## YAG (Al₅O₁₂Y₃) in No. 230, (100) slab, outermost layer half a layer of YAl, subsurface 2 O, from the bulk band edges
r2SCAN results
surface ionization energy: 6.9 eV

## Ca3Fe3SbSi2O14 in P321, (10-10) surface
r2SCAN+U+rVV10 results
surface ionization energy: 6.7 eV

## O₃SmV in No. 62, (100) slab, outermost layer 2 O, subsurface Sm, from the bulk band edges
HSE06 results
remark: 4f levels left out
surface ionization energy: 5.1 eV

## CrN in No. 71, (011) slab, outermost layer half a layer of N, subsurface Cr, from the bulk band edges
HSE06 results
surface ionization energy: 6.7 eV

## AlCrS₄Zn in No. 74, (110) slab, outermost layer half a layer of Zn, subsurface 2 S, from the bulk band edges
r2SCAN results
surface ionization energy: 6.4 eV

## AgGaHg₂S₄ in No. 121, (110) slab, outermost layer half a layer of Hg, subsurface S, from the bulk band edges
r2SCAN results
surface ionization energy: 6.0 eV

## cryolite-type AlH₆Na₃, (10-1) slab, outermost layer H, subsurface H, from the bulk band edges
r2SCAN results
surface ionization energy: 5.0 eV

## Ag2S3 in C2/c, (001) surface
r2SCAN results
surface ionization energy: 5.6 eV

## CdHg4S2Se3 in Imm2, (010) surface, 8.5 Å film
r2SCAN+D3(BJ) results
surface ionization energy: 5.7 eV

## ordered Mg₀.₅Cd₀.₂₅Zn₀.₂₅Se in No. 121, (110) slab, outermost layer Se, subsurface 2 Mg, from the bulk band edges
r2SCAN+rVV10 results
surface ionization energy: 6.1 eV

## dittmarite-type KMgPO₄·H₂O, (010) slab, outermost layer K, subsurface O, from the bulk band edges
HSE06 results
surface ionization energy: 6.0 eV

## beta-CrK₂O₄, (010) slab, outermost layer O, subsurface K₂CrO₂, from the bulk band edges
r2SCAN results
surface ionization energy: 6.8 eV

## ordered CdGeAs₀.₅P₁.₅ in No. 5, (100) slab, outermost layer half a layer of AsP, subsurface CdGe, from the bulk band edges
HSE06 results
surface ionization energy: 5.5 eV

## Se₂Zr in No. 187, 2D slab, 2 layers
r2SCAN+D3(BJ) results
surface ionization energy: 5.9 eV
measured: Se2Zr (P-3m1): surface ionisation energy 6.12 eV (single crystal, (001) face, photoemission)

## Ni3Sn(PO4)4 in Pm, (010) surface, ending in O over O and NiSnP2O4, from the bulk band edges
HSE06 results
surface ionization energy: 8.4 eV

## CaMg₅Se₆ in No. 12, (131) slab, outermost layer CaMg₅Se₅, subsurface Se, from the bulk band edges
HSE06 results
surface ionization energy: 5.5 eV

## CaNiO₆Si₂ clinopyroxene, (110) slab, outermost layer O (out of SiO₂), subsurface SiO (out of SiO₂) and O, from the bulk band edges
HSE06 results
surface ionization energy: 8.7 eV

## Sb2Te3, sheet
PBEsol results
ionization energy: 4.8 eV

## Au₂SiSrTe₄ in No. 23, (001) slab, outermost layer 2 Te, subsurface SrAu₂Si, from the bulk band edges
HSE06 results
surface ionization energy: 5.1 eV

## AuLaO₃ in No. 57, (010) slab, outermost layer LaO₂, subsurface Au, from the bulk band edges
HSE06 results
surface ionization energy: 6.1 eV

## Nb₂PdRuSn₂ in No. 122, (110) slab, outermost layer Nb2PdRuSn2, subsurface Nb2PdRuSn2, from the bulk band edges
r2SCAN results
surface ionization energy: 4.7 eV

## Sr2SiS4 in P21/m, (011) surface, ending in SrS over S, from the bulk band edges
r2SCAN results
surface ionization energy: 5.4 eV

## CdZn3Se4 in P-43m, (210) surface, ending in Cd (out of CdZn) over Se, half a plane of Zn and Se, from the bulk band edges
HSE06 results
surface ionization energy: 5.7 eV

## CuO₈P₂Ti in No. 11, (011) slab, outermost layer half a layer of O, subsurface Cu, half a layer of O and P, from the bulk band edges
r2SCAN results
surface ionization energy: 8.5 eV